DFT results

formula & symmetry & system & theory & remark & result & measured \\
\hline
trigonal WTiIn$_{2}$B$_{4}$O$_{6}$N$_{4}$ & P312 & (10$\bar{1}$4) surface plane & r²SCAN & may be polar & surface energy 0.96 J/m2 & - \\
melilite-type Be$_{2}$Dy$_{2}$GeO$_{7}$ & - & temperature: 300 K & r²SCAN & - & cubic forces at classical thermal displacements percent of harmonic 15; four phonon percent of heat carrying phonons scattering 9; tunnelling percent of conductivity 8 & - \\
Na2CaMg3Al2S8 & P1 & - & r²SCAN & - & net moment 0.00 μB/atom & - \\
orthorhombic Ga$_{4}$PAsSb$_{2}$ & Pmm2 & ε_[010] = -1.5%, uniaxial & GGA-PBEsol & - & energy relative to the unstrained cell 1.424 meV/atom; uniaxial stress, positive in tension -1.323 GPa & - \\
monoclinic SbAs$_{2}$Se$_{6}$ & C2/c & - & r²SCAN+rVV10 & - & plasma frequency 2.33 eV; rms Fermi velocity 4.29 ×10⁵ m/s; resistivity times mean free path 41.3 ×10⁻¹⁶ Ω m²; lowest plasma frequency 1.37 eV; highest plasma frequency 3.31 eV; resistivity times mean free path along best axis 22.5 ×10⁻¹⁶ Ω m² & - \\
cubic ZrTe$_{3}$O$_{8}$ & Ia$\bar{3}$ & - & r²SCAN & - & calculated band gap 4.27 eV & - \\
rhombohedral AlGdO$_{3}$ & R$\bar{3}$c & - & r²SCAN & - & rms displacement at 298 K (Gd, c) 0.078 Å; rms displacement at 298 K (Gd, perpendicular to c) 0.065 Å; rms displacement at 298 K (Al, c) 0.055 Å; rms displacement at 298 K (Al, perpendicular to c) 0.055 Å; rms displacement at 298 K (O, c) 0.084 Å; rms displacement at 298 K (O, perpendicular to c) 0.074 Å & - \\
monoclinic Ga$_{2}$MgS$_{4}$ & C2/c & - & PBE+D3 & - & volume 20.6 Å³/atom & volume 20.81 Å³/atom (diffraction) \\
α-oxygen (O) & - & ε = +2% along [010], all other strain components zero & HSE06+D3 & doubtful: a control may not isolate what it is meant to, or may not be quite as described & energy relative to the unstrained cell 1.685 meV/atom; uniaxial stress, positive in tension -0.006 GPa & - \\
zinc-blende AlP & - & Mg on the Al site, at the chemical potential limit most favorable to the defect & r²SCAN with HSE06 band edges & further charges may be stable & formation energy with Fermi level in mid gap 0.83 eV & - \\
triclinic C$_{20}$H$_{32}$O$_{2}$Si$_{4}$ & P$\bar{1}$ & - & r²SCAN+rVV10 & - & energy above hull 95 meV/atom; cohesive energy 4.65 eV/atom; density 1.26 g/cm³ & - \\
trigonal Mg$_{2}$Li$_{2}$Sr$_{3}$P$_{4}$ & P$\bar{3}$m1 & - & GGA-PBEsol & - & volume 22.1 Å³/atom & - \\
PdGeSbO6 & C2/c & - & r²SCAN & - & nearest neighbours (Ge–O) 1.87 Å; nearest neighbours (Sb–O) 1.95 Å; nearest neighbours (Pd–O) 2.06 Å & - \\
monoclinic Sn$_{2}$Ag$_{3}$La$_{2}$ & C2/m & - & r²SCAN & - & electrons per atom (filled shells, Sn 5s) 1.5; band centre from the Fermi level (filled shells, Sn 5s) -7.34 eV; electrons per atom (filled shells, Sn 5p) 3.1; band centre from the Fermi level (filled shells, Sn 5p) -2.15 eV & - \\
ZrS2 & R-3m & - & rVV10 & - & lowest optical phonon at the zone centre (negative if imaginary) 138.9 cm⁻¹ & - \\
monoclinic ZnCu$_{11}$ & P2/m & - & r²SCAN & - & resistivity times mean free path along worst axis 8.08 ×10⁻¹⁶ Ω m² & - \\
ZnCoSi2O6 & C2/c & at 600 K & r²SCAN+U & - & median free path (heat carriers) 12 nm; median speed (heat carriers) 3.3 km/s; median lifetime (heat carriers) 3.2 ps & - \\
monoclinic Cs$_{2}$TeO$_{2}$F$_{4}$ & C2/m & neutral F vacancy, 36-atom cell, chemical potentials of the pure elements & GGA-PBEsol & - & defect formation energy 3.78 eV & - \\
Bi6GaO12 & R-3 & - & r²SCAN & - & net spin moment (with spin-orbit coupling) 1.76 μB per formula unit & - \\
ruarsite (RuAsS) & P2$_{1}$/c & (100) surface plane, terminated by S over Ru, from the bulk band edges & r²SCAN & - & surface ionization energy 6.07 eV & - \\
MoTeSe on PdSe2 & - & - & HSE06 with r²SCAN's spin-orbit shift & - & calculated lower sheet's gap 2.25 eV; calculated upper sheet's gap 1.59 eV & - \\
orthorhombic Ti$_{4}$N$_{4}$At$_{3}$Br & Fmm2 & fixed Hf$_{4}$N$_{4}$At$_{3}$Br cell & r²SCAN+D3(BJ) & - & lowest optical phonon at the zone centre (negative if imaginary) 37.59 cm⁻¹ & - \\
rhombohedral Al$_{4}$ZnAs$_{4}$Se & R3m & - & r²SCAN & - & calculated band gap 1.84 eV & - \\
amorphous Al2SiO5 & - & As on Al's site & HSE & this method failed its lab check; a learned potential made the glass; HSE06 spreads holes too much in silica & standard deviation over sites of the transition level above valence band (+2/+1) 0.54 eV; standard deviation over sites of the transition level above valence band (+1/0) 0.67 eV; standard deviation over sites of the transition level above valence band (0/-1) 0.40 eV; standard deviation over sites of the transition level above valence band (+2/0) 0.55 eV & - \\